Crystal	Symmetry	System	Method	Remark	Result	experiment
MgV2O5	Cmcm	at 3 GPa	DFT (PBEsol)	-	volume 12 Å³ per atom	-
CaMg2N2	P-3m1	under uniaxial strain of -0.75% in the [0001] direction	DFT (PBEsol)	-	volume 13 Å³ per atom	-
BaTe2O6	Cmcm	F on O's site, site 4c at 0 0.73 0.25, in the growth that favours it most	r2SCAN with HSE06 band edges	further charges may be stable	formation energy with Fermi level at valence band top (charge +1) -1.54 eV	-
Hf3S3Se2Te	P3m1	-	rVV10	-	volume 25 Å³ per atom	-
Ni4Zn3	I4/mmm	-	PET-OMat-S (machine-learned potential)	-	shear modulus (Hill average) 49.22 GPa; Young's modulus (Hill average) 132.0 GPa; elastic constant C11 214.8 GPa; elastic constant C12 77.89 GPa; elastic constant C13 125.3 GPa; elastic constant C33 158.9 GPa	-
Fe5Al6	Immm	+0.5% equibiaxial strain in (010)	PBEsol+DMFT	-	largest lasting moment of a d shell in the paramagnet 1.609 μB; largest instantaneous moment of a d shell 2.121 μB; mass enhancement of the quasiparticles 2.700	-
TaB (010) with a LaCd (110) overlayer	-	-	r2SCAN+rVV10	-	work of separation 3.63 J/m²; shortest distance across 2.78 Å; contact potential -1.22 eV	-
La2HfN2Se2	I4/mmm	-	DFT (r2SCAN)	-	quadrupole coupling size (Hf) 5241 MHz; highest NQR line (Hf) 1123 MHz; field gradient Vzz (N) -4.02 ×10²¹ V/m²; field gradient's asymmetry (N) 0.40; quadrupole coupling size (N) 1.99 MHz; highest NQR line (N) 1.69 MHz	-
Mg2Ta2Ir3	R-3m	-	DFT (PBEsol)	-	density of states within about 0.4 eV of the Fermi level 0.390 states/eV per atom	-
Sr4N2HCl	R-3m	-	DFT (PBEsol)	-	static dielectric constant 18	-
BeP2	C2/c	-	r2SCAN + SOC	The undoped crystal's own electrons and holes change the coefficient by 10 μV/K or more up to 10¹⁸ per cm³ at 900 K, and the second set's often at heavier doping and lower temperature too. Those values hang on the gap, and on giving electrons and holes the same relaxation time. r2SCAN usually makes a gap too narrow. HSE06 gives these bands a gap of 1.53 eV	undoped Seebeck coefficient with scattering by density of states (600 K) 344 μV/K; undoped Seebeck coefficient with scattering by density of states (900 K) 211 μV/K	-
Pd6Si5	P21/m	-	DFT (r2SCAN)	-	nearest neighbours (Pd–Si) 2.34 Å	-
NbTiMo2	F-43m	-	hybrid DFT (HSE06)	-	calculated band gap 0.0 eV	-
ZrV2B4	Immm	-	DFT (r2SCAN)	-	volume 10 Å³ per atom	-
MnInAlS4	I-4	-	DFT (r2SCAN)	-	rms displacement at 298 K (Mn, c) 0.124 Å; rms displacement at 298 K (Mn, perpendicular to c) 0.110 Å; rms displacement at 298 K (In, c) 0.099 Å; rms displacement at 298 K (In, perpendicular to c) 0.114 Å; rms displacement at 298 K (Al, c) 0.101 Å; rms displacement at 298 K (Al, perpendicular to c) 0.099 Å	-
Ba2PtZn	R3m	-	r2SCAN+rVV10	-	density 6.06 g/cm³	-
ilmenite-type MgGeO3	-	-	DFT (r2SCAN)	-	thermal expansion at 300 K (a) 6.5 ppm/K; thermal expansion at 300 K (b) 6.5 ppm/K; thermal expansion at 300 K (c) 9.2 ppm/K	linear thermal expansion coefficient 6.84 10⁻⁶/K (in the basal plane, 315 K, X-ray powder diffraction), linear thermal expansion coefficient 7.77 10⁻⁶/K (333 K, X-ray powder diffraction)
NaCaBrCl2	P21/m	-	r2SCAN+rVV10	-	mean Bader basin volume (Na) 10.2 Å³; mean Bader basin volume (Ca) 13.7 Å³; mean Bader basin volume (Br) 39.5 Å³; mean Bader basin volume (Cl) 35.8 Å³	-
TiCuAl2	P4/mmm	-	DFT (r2SCAN)	-	interband ε2 (0.5 eV) 37; interband ε2 (0.75 eV) 34; interband ε2 (1 eV) 30; interband ε2 (1.25 eV) 28; interband ε2 (1.5 eV) 26; interband ε2 (2 eV) 25	-
WAg2Co	Cmcm	-	DFT (PBEsol)	-	volume 15 Å³ per atom	-
wurtzite AlN	P63mc	scandium-scandium pair (ScAl–ScAl)	PBE0	-	transition level above valence band (0/-1) 5.61 eV	-
rammelsbergite (NiAs2)	Pnnm	(100) surface plane, top layer As, then Ni	DFT (r2SCAN)	-	tensile surface stress averaged over directions 0.2 N/m	-
K3Tl3MnO8	R-3m	-	r2SCAN + SOC	-	magnetic anisotropy constant 0.074 MJ/m³; magnetic anisotropy energy 0.11 meV per magnetic atom	-
SrCuSn2	Cmcm	-	DFT (r2SCAN)	-	rms displacement at 298 K (Sr, a) 0.104 Å; rms displacement at 298 K (Sr, b) 0.111 Å; rms displacement at 298 K (Sr, c) 0.107 Å; rms displacement at 298 K (Cu, a) 0.124 Å; rms displacement at 298 K (Cu, b) 0.097 Å; rms displacement at 298 K (Cu, c) 0.113 Å	-
Ca2MgPd3Al4	P-4m2	-	DFT (r2SCAN)	-	nearest neighbours (Pd–Al) 2.52 Å; nearest neighbours (Mg–Al) 2.69 Å; nearest neighbours (Ca–Pd) 3.20 Å	-
C16H20INO2	P-1	-	r2SCAN+rVV10	-	electrons per atom (filled shells, N 2p) 2.6; band centre from the valence band top (filled shells, N 2p) -6.45 eV; electrons per atom (filled shells, I 5p) 5.7; band centre from the valence band top (filled shells, I 5p) -0.61 eV	-
Ba3Ta2MoO9	P-3m1	calculated at 300 K	r2SCAN+U	-	frequency below which heat is carried (50%) 71 cm-1; frequency below which heat is carried (90%) 265 cm-1	-
Ta3Cr3C	Fd-3m	-	DFT (r2SCAN)	metallic, and in good metals electrons carry most of the heat	bulk over shear modulus 1.78; longitudinal sound speed 6.16 km/s; transverse sound speed 3.49 km/s; mean sound speed 3.88 km/s; Debye temperature 486 K; minimum lattice thermal conductivity 1.3 W/(m K)	-
Mn2GaGe	I4mm	-	DFT (r2SCAN)	-	field gradient Vzz (Ga) -3.50 ×10²¹ V/m²; field gradient's asymmetry (Ga) 0.00; quadrupole coupling size (Ga) 14.5 MHz; highest NQR line (Ga) 7.23 MHz; field gradient Vzz (Ge) -10.0 ×10²¹ V/m²; field gradient's asymmetry (Ge) 0.00	-
cotunnite-type CaF2	-	lithium substitutional on calcium (LiCa)	r2SCAN with HSE06 band edges	-	unpaired electrons (charge +1) 0.00; unpaired electrons (charge 0) 1; unpaired electrons (charge -1) 0.00	-
Fe2PtCl8	C2/m	-	r2SCAN+U+rVV10	-	mean Bader charge (Fe) 1.59 e; mean Bader charge (Pt) 0.64 e; mean Bader charge (Cl) -0.48 e	-
ordered Mg0.2Hg0.8Te	I-4m2	-	DFT (r2SCAN)	-	free path beyond which half of the heat is carried at 300 K by the Boltzmann equation in r2SCAN 50.2 nm; share of the heat-carrying phonons' scattering that is by four-phonon collisions at 300 K by the Boltzmann equation in r2SCAN 44.1 %	-